Computed values

At the r2SCAN level, Y3AlO6 [Cmc21] shows a 11 component of the elastic stiffness tensor in Voigt notation of 271 GPa, a 12 component of the elastic stiffness tensor in Voigt notation of 80.6 GPa, a 13 component of the elastic stiffness tensor in Voigt notation of 95.1 GPa, a 22 component of the elastic stiffness tensor in Voigt notation of 252 GPa, a 23 component of the elastic stiffness tensor in Voigt notation of 96.3 GPa and a 33 component of the elastic stiffness tensor in Voigt notation of 316 GPa.
According to r2SCAN+rVV10, 2H-NbSe2 [P6_3/mmc, #194] has a 11 component of the elastic stiffness tensor in Voigt notation of 153 GPa, a 12 component of the elastic stiffness tensor in Voigt notation of 52.2 GPa, a 13 component of the elastic stiffness tensor in Voigt notation of 11.5 GPa, a 33 component of the elastic stiffness tensor in Voigt notation of 42.2 GPa and a 44 component of the elastic stiffness tensor in Voigt notation of 12.6 GPa. In the lab, it shows a C11 of 106 GPa, a C12 of 14 GPa, a C13 of 31 GPa, a C33 of 52 GPa and a C44 of 19.5 GPa.
At the r2SCAN level, LaMnN2 [Pmmn] shows a 11 component of the elastic stiffness tensor in Voigt notation of 227 GPa, a 12 component of the elastic stiffness tensor in Voigt notation of 111 GPa, a 13 component of the elastic stiffness tensor in Voigt notation of 100 GPa, a 22 component of the elastic stiffness tensor in Voigt notation of 402 GPa, a 23 component of the elastic stiffness tensor in Voigt notation of 89.1 GPa and a 33 component of the elastic stiffness tensor in Voigt notation of 276 GPa.
At the r2SCAN+rVV10 level, Nd(NO3)(SO4)·3H2O [P2_1/m, #11] shows a 44 component of the elastic stiffness tensor in Voigt notation of 21.4 GPa, a 55 component of the elastic stiffness tensor in Voigt notation of 16.3 GPa, a 66 component of the elastic stiffness tensor in Voigt notation of 21.9 GPa, a 15 component of the elastic stiffness tensor in Voigt notation of 1.3 GPa, a 25 component of the elastic stiffness tensor in Voigt notation of -7.0 GPa and a 35 component of the elastic stiffness tensor in Voigt notation of -1.7 GPa.
According to r2SCAN, Co2Mg3Nd4 [P2/m, #10] has a 11 component of the elastic stiffness tensor in Voigt notation of 56.0 GPa, a 12 component of the elastic stiffness tensor in Voigt notation of 36.0 GPa, a 13 component of the elastic stiffness tensor in Voigt notation of 32.3 GPa, a 22 component of the elastic stiffness tensor in Voigt notation of 63.1 GPa, a 23 component of the elastic stiffness tensor in Voigt notation of 31.5 GPa and a 33 component of the elastic stiffness tensor in Voigt notation of 51.1 GPa.
At the r2SCAN+U level, VAlO3 [P-1, #2] shows a 44 component of the elastic stiffness tensor in Voigt notation of 106 GPa, a 55 component of the elastic stiffness tensor in Voigt notation of 99.1 GPa, a 66 component of the elastic stiffness tensor in Voigt notation of 127 GPa, a 14 component of the elastic stiffness tensor in Voigt notation of -0.6 GPa, a 15 component of the elastic stiffness tensor in Voigt notation of -10.9 GPa and a 16 component of the elastic stiffness tensor in Voigt notation of -3.8 GPa.
At the r2SCAN level, Cr2BaAsO10 [P-1, #2] shows a 44 component of the elastic stiffness tensor in Voigt notation of 19.0 GPa, a 55 component of the elastic stiffness tensor in Voigt notation of 16.4 GPa, a 66 component of the elastic stiffness tensor in Voigt notation of 19.6 GPa, a 14 component of the elastic stiffness tensor in Voigt notation of 0.3 GPa, a 15 component of the elastic stiffness tensor in Voigt notation of -0.1 GPa and a 16 component of the elastic stiffness tensor in Voigt notation of -1.3 GPa.
According to r2SCAN, SrTiGeO5 [C2/c] has a 46 component of the elastic stiffness tensor in Voigt notation of 26.4 GPa.
According to r2SCAN, BaGeO3 [P-62m, #189] has a 11 component of the elastic stiffness tensor in Voigt notation of 72.1 GPa, a 12 component of the elastic stiffness tensor in Voigt notation of 32.2 GPa, a 13 component of the elastic stiffness tensor in Voigt notation of 41.7 GPa, a 33 component of the elastic stiffness tensor in Voigt notation of 193 GPa and a 44 component of the elastic stiffness tensor in Voigt notation of 24.3 GPa.
At the r2SCAN level, Pt2CuIn [I4/mmm] shows a 11 component of the elastic stiffness tensor in Voigt notation of 245 GPa, a 12 component of the elastic stiffness tensor in Voigt notation of 160 GPa, a 13 component of the elastic stiffness tensor in Voigt notation of 165 GPa, a 33 component of the elastic stiffness tensor in Voigt notation of 245 GPa, a 44 component of the elastic stiffness tensor in Voigt notation of 71.4 GPa and a 66 component of the elastic stiffness tensor in Voigt notation of 92.2 GPa.
At the r2SCAN level, Pd2YGe [Pnma, #62] shows a 44 component of the elastic stiffness tensor in Voigt notation of 37.3 GPa, a 55 component of the elastic stiffness tensor in Voigt notation of 55.3 GPa and a 66 component of the elastic stiffness tensor in Voigt notation of 51.4 GPa.
According to r2SCAN, Au6MnMg5 [Immm, #71] has a 11 component of the elastic stiffness tensor in Voigt notation of 159 GPa, a 12 component of the elastic stiffness tensor in Voigt notation of 82.9 GPa, a 13 component of the elastic stiffness tensor in Voigt notation of 42.3 GPa, a 22 component of the elastic stiffness tensor in Voigt notation of 122 GPa, a 23 component of the elastic stiffness tensor in Voigt notation of 85.0 GPa and a 33 component of the elastic stiffness tensor in Voigt notation of 160 GPa.